ScYAlN3 (P3m1) was studied in PBEsol, where its Hill shear modulus equals 122.8 GPa, its Hill-averaged Young's modulus equals 306.6 GPa, its C11 equals 371.9 GPa, its C12 equals 131.2 GPa and its C13 equals 97.87 GPa.
Within PBEsol, Cs2GeCl6 (No. 225) is found to have a Hill shear modulus of 6.20 GPa, a Hill-averaged Young's modulus of 15.79 GPa, a C11 of 17.84 GPa, a C12 of 8.42 GPa and a C44 of 7.46 GPa.
Within PET-OMat-S (machine-learned potential), Al4PN3 (No. 160) is found to have a Hill shear modulus of 78.73 GPa, a Hill-averaged Young's modulus of 199.0 GPa, a C11 of 242.2 GPa, a C12 of 68.12 GPa, a C13 of 82.21 GPa and a C33 of 330.8 GPa.
Cd2ZnS3 (No. 156) was studied in PBEsol, where its Hill shear modulus equals 20.67 GPa, its Hill-averaged Young's modulus equals 56.08 GPa, its C11 equals 95.38 GPa, its C12 equals 48.64 GPa and its C13 equals 46.33 GPa.
Within MEAM (force field), hexagonal close-packed Li is found to have a Hill shear modulus of 5.31 GPa, a Hill-averaged Young's modulus of 14.12 GPa, a C11 of 20.75 GPa, a C12 of 11.94 GPa, a C13 of 6.34 GPa and a C33 of 33.61 GPa. Experimentally, Li (Im-3m) has a Young's modulus of 7.82 GPa (acoustic pulse-echo). Experimentally, Li (bcc, Im-3m) has a shear modulus of 4.24 GPa (298 K).
Within SevenNet-l3i5 (machine-learned potential), GaAuPdSn (No. 156) is found to have a Hill shear modulus of 8.18 GPa, a Hill-averaged Young's modulus of 23.76 GPa, a C11 of 86.63 GPa, a C12 of 79.78 GPa, a C13 of 79.11 GPa and a C33 of 125.4 GPa.
cubic K3Sb was studied in PBEsol, where its Hill shear modulus equals 7.42 GPa, its Hill-averaged Young's modulus equals 19.00 GPa, its C11 equals 17.52 GPa, its C12 equals 12.88 GPa and its C44 equals 15.30 GPa.